DFT results

Q: What does HSE06 give for stalderite (Zn₂CuTlAs₂S₆)?
A: The calculated least direct gap is 2.21 eV.

Task: estimate the r²SCAN0 result for NaGe₃P₃ in Pmc2₁, #26.
Answer: calculated least direct gap 2.91 eV

Q: What does HSE06 give for InGeAsO₆ in P312, #149?
A: The calculated least direct gap is 4.14 eV, the calculated band gap with spin-orbit coupling is 3.98 eV, the density is 6.33 g/cm³ and the energy above competing phases is -9 meV/atom.

Q: What does r²SCAN+rVV10 give for PbBi2Po2S2 in R-3m?
A: The calculated least direct gap is 0.38 eV and the calculated band gap with spin-orbit coupling is 0.06 eV.

Task: estimate the HSE06 result for SnMgP₂ in Pca2₁, #29.
Answer: calculated least direct gap 2.16 eV and calculated band gap with spin-orbit coupling 2.14 eV

Task: estimate the HSE06 result for CdCe₂N₂Se₂ in P4₂/nmc, #137.
Answer: calculated least direct gap 1.91 eV, calculated band gap with spin-orbit coupling 1.74 eV and calculated least direct gap with spin-orbit coupling 1.74 eV

Task: estimate the r²SCANh result for VLiO₃ in R3c, #161.
Answer: calculated least direct gap 3.91 eV, density 3.76 g/cm³ and energy above competing phases 33 meV/atom
Experiment gives VLiO3 (C2/c) a band gap of 3.1 eV (powder, 295 K, diffuse reflectance). Experiment gives VLiO3 (monoclinic, C2/c) a density of 3.0005 g/cm³.

Q: What does HSE06 give for AmAl₃EuO₇ in Cmm2, #35?
A: The calculated least direct gap is 0.24 eV.